| formula | symmetry | system | experiment | functional | result |
|---|---|---|---|---|---|
| BeP2O6 | C2 | - | - | PBEsol, harmonic | ratio of upper to lower edge frequency of the lowest phonon band gap (PBEsol, 1 if no gap) 1.11; PBEsol zero-point energy 106.1 meV atom⁻¹; S_vib (298 K, PBEsol) 123.3 J/(mol K); PBEsol harmonic phonon heat capacity CV at 298 K 130.5 J/(mol K) |
| LiPdAl2 | Fm-3m | - | - | PBEsol | softest optical mode frequency at q = 0 (negative if unstable) 198.5 cm⁻¹; orientation-averaged linear thermal expansion coefficient αL(300 K) 13.31 ppm/K; mean Gruneisen parameter ⟨γ⟩ (300 K) 1.747; isobaric heat capacity at 300 K 88.72 J/(mol K); entropy S at T = 298.15 K 98.12 J/(mol K) |
| BiSrLi | P4/nmm | element: Sr | - | r2SCAN, harmonic | upper edge divided by lower edge of the lowest-frequency gap in the r2SCAN phonon spectrum (set to 1 without a gap) 2.12; zero-point energy (r2SCAN) 28.2 meV atom⁻¹; vib. entropy (298 K, r2SCAN) 119.1 J/(mol K); Cv (r2SCAN, harmonic, T = 298 K) 70.2 J/(mol K); strontium phonon band centre ωav (r2SCAN) 94 cm⁻¹; square root of the one-axis MSD of strontium atoms at 298 K calculated with the r²SCAN functional 0.118 Å |
| Mg₃Cl₅F | P31m | - | - | PET-MAD corrected by r2SCAN+rVV10, by thermodynamic integration | melting point 674 K; enthalpy of fusion from a DFT-corrected potential 76.5 kJ/mol; ΔV/V on melting (DFT-corrected MLIP) 7.9 % |
| KLiHfTe3 | Cmcm | - | - | r2SCAN, harmonic | upper edge divided by lower edge of the lowest-frequency gap in the r2SCAN phonon spectrum (set to 1 without a gap) 2.19; zero-point energy (r2SCAN) 25.7 meV atom⁻¹; vib. entropy (298 K, r2SCAN) 250.8 J/(mol K) |
| AuCu3-type Sn₃La | - | - | linear thermal expansion coefficient = 18.8 10⁻⁶/K (293 K) | PET-OMAD-S (machine-learned potential) | orientation-averaged linear thermal expansion coefficient αL(300 K) 16.23 ppm/K; mean Gruneisen parameter ⟨γ⟩ (300 K) 1.857; isobaric heat capacity at 300 K 100.96 J/(mol K); entropy S at T = 298.15 K 198.20 J/(mol K) |
| B1 LiF | - | - | linear thermal expansion coefficient = 37 10⁻⁶/K (273 to 373 K), Grüneisen parameter = 1.58 (NaCl structure, high-temperature limit), heat capacity = 42 J/(mol K) (300 K), standard entropy = 35.9 J/(mol K) (cubic, 298 K) | LDA | orientation-averaged linear thermal expansion coefficient αL(300 K) 26.68 ppm/K; mean Gruneisen parameter ⟨γ⟩ (300 K) 1.630; isobaric heat capacity at 300 K 40.66 J/(mol K); entropy S at T = 298.15 K 32.14 J/(mol K) |
| MnP-type WP | Pnma | - | - | PBEsol, quasi-harmonic to first order, at constant pressure | isobaric heat capacity Cp at 300 K (PBEsol) 44.6 J/(mol K) |